beta-Ga2O3 (C2/m, #12), substitutional tin on the gallium site neighboring substitutional aluminum on the gallium site (SnGa–AlGa) | r2SCAN | binding energy (positive if they attract) (Al_Ga(0) + Sn_Ga(+1) → Al_Ga–Sn_Ga(+1)) 0.01 eV
Mg2O8Te3 (C2/c, #15), n-type carriers | HSE06+SOC | Seebeck coefficient at 300 K (doping 1e+18 per cm³) -656 μV/K | Seebeck coefficient at 300 K (doping 1e+19 per cm³) -459 μV/K | Seebeck coefficient at 300 K (doping 1e+20 per cm³) -273 μV/K | Seebeck coefficient at 300 K (doping 1e+21 per cm³) -112 μV/K
B2Ca3N4 (Pnnm, #58), hydrogen in an interstitial position (H_{i}) | HSE06 | transition level above valence band (+1/-1) 2.52 eV | transition level below conduction band (+1/-1) 1.05 eV
Ag2AlPd2Sr (Cmmm, #65) | r2SCAN | states at the Fermi level 0.41 per eV per atom
AsSe3Si (R-3, #148) | Meep, on r2SCAN with the gap of HSE06 | wire-grid extinction ratio at 365 nm 38.3 dB | wire-grid transmittance at 365 nm 60 %
ordered Mg0.5Cd0.5SnO3 (R3, #146), temperature: 300, bands: hse06, carriers: electrons, doping: 19 | phonons at Γ and the response to a field (r2SCAN) | static permittivity, as AMSET was given it 11.0 | polar phonon's effective energy 64 meV
Br8CrNa5 (Cmmm, #65) | r2SCAN+U+rVV10 shifted to the HSE06 gap | refractive index at 589 nm (along a) 1.82 | refractive index at 589 nm (along b) 1.82 | refractive index at 589 nm (along c) 1.83
Bi14Mo5O36 (C2, #5) | r2SCAN | energy above hull 1 meV/atom | cohesive energy 4.62 eV/atom | density 7.92 g/cm³ | formation energy with spin-orbit coupling -1.544 eV/atom
Cd6Zn (R-3, #148) | HSE06 | bulk modulus 43 GPa
CCrGaNb (P-3m1, #164) | r2SCAN | absorption of a small sphere in water (400 to 700 nm) 11 μm²/μm³ | absorption of a small sphere in water (700 to 1350 nm) 4.3 μm²/μm³
Cr3Ir (Pm-3m, #221) | HSE06 | density of states within about 0.2 eV of the Fermi level 0.732 states/eV per atom | mean Fermi velocity 6.017 10⁵ m/s
CaAl2P2 (R-3m) | WC | volume 21 Å³/atom
KO9Si3Ta (P-6c2, #188) | HSE06 | calculated band gap 6.1 eV
F6GaLiYb (P-31c, #163) | r2SCAN | nearest neighbours (Ga–F) 1.90 Å | nearest neighbours (Li–F) 2.01 Å | nearest neighbours (Yb–F) 2.32 Å
BNbNi (C2/m, #12) | r2SCAN | field gradient Vzz (Nb) 3.74 ×10²¹ V/m² | field gradient's asymmetry (Nb) 0.81 | quadrupole coupling size (Nb) 29.0 MHz | highest NQR line (Nb) 4.56 MHz | field gradient Vzz (Ni) -0.35 ×10²¹ V/m² | field gradient's asymmetry (Ni) 0.94
Mg7Sb (Fm-3m, #225) | r2SCAN | bulk modulus 44 GPa
SrTi(PO4)2 (C2/c), electrons | HSE06+SOC | Seebeck coefficient at 300 K (doping 1e+18 per cm³) -749 μV/K | Seebeck coefficient at 300 K (doping 1e+19 per cm³) -550 μV/K | Seebeck coefficient at 300 K (doping 1e+20 per cm³) -352 μV/K | Seebeck coefficient at 300 K (doping 1e+21 per cm³) -152 μV/K
Y3AuGa3Ge2 (P-62m) | r2SCAN | field gradient Vzz (Ge) -12.6 ×10²¹ V/m² | field gradient's asymmetry (Ge) 0.00 | quadrupole coupling size (Ge) 59.9 MHz | highest NQR line (Ge) 9.98 MHz
Ag2F4Zn (Pbca, #61) | r2SCAN | mean surface energy of the equilibrium shape 0.42 J/m² | flatness of the equilibrium shape 1.01 | elongation of the equilibrium shape 1.15 | sphericity of the equilibrium shape 0.90 | formation energy of a 5 nm particle -1.712 eV per atom
(100) Mg8Pd2Sn3 surface (Cmmm, #65), thickness t = 4.3 Å | optB86b-vdW | density of states within about 0.2 eV of the Fermi level 0.337 states/eV per atom
ScTa4Mn5 (P4/mmm) | r2SCAN | elastic constant (C11) 340 GPa | elastic constant (C12) 77.9 GPa | elastic constant (C13) 84.5 GPa | elastic constant (C33) 219 GPa | elastic constant (C44) 84.9 GPa | elastic constant (C66) 77.6 GPa
(0001) Rh3Ru surface (P6_3/mmc, #194), thickness t = 6.5 Å | GAM (remark: doubtful) | density of states within about 0.2 eV of the Fermi level 2.139 states/eV per atom
GeHf (Fm-3m, #225) | r2SCAN+SOC | calculated band gap 0.0 eV; vs measured: GeHf (Pnma): band gap 0 eV (metallic, no gap)
InNi2U2 (P4/mbm, #127) | BEEF-vdW (remark: doubtful: it includes the strain energy of another functional's geometry) | energy of formation -0.1 eV/atom
SrCa3Sn4O12 (Pm) | r2SCAN | elastic constant (C44) 98.1 GPa | elastic constant (C55) 88.8 GPa | elastic constant (C66) 82.0 GPa | elastic constant (C15) -4.0 GPa | elastic constant (C25) -0.3 GPa | elastic constant (C35) -1.5 GPa
(311) RhSn2 surface (Cmce, #64), Sn termination above 2 Sn | r2SCAN | outer atoms move out from slab middle (Sn) 0.14 Å
AsAu5Ni (P4/mmm, #123) | PBEsol | density of states within about 0.4 eV of the Fermi level 0.679 states/eV per atom | highest zone-centre vibration of the computed cell 181.2 cm⁻¹
C28H46Pb (P-1) | r2SCAN+rVV10 | energy of formation -0.1 eV/atom
Cl4Cs2O2U (C2/m, #12), biaxially strained by +2.25% in the (001) plane | LDA+U | volume 27 Å³/atom; vs measured: unstrained Cl4Cs2O2U (C2/m): volume 29.24 Å³/atom (diffraction)
AgLa5S8 (I-4, #82) | SCAN (remark: doubtful: it includes the strain energy of another functional's geometry) | energy of formation -2.3 eV/atom
Hf2Mo (I4/mmm, #139), using the Nb2Mo cell parameters | r2SCAN+SOC | density of states within about 0.2 eV of the Fermi level 1.293 states/eV per atom | mean Fermi velocity 3.566 10⁵ m/s
CaSiZn3 (Imma, #74) | r2SCAN | permittivity at 633 nm (ε1) 2.4 | permittivity at 633 nm (ε2) 19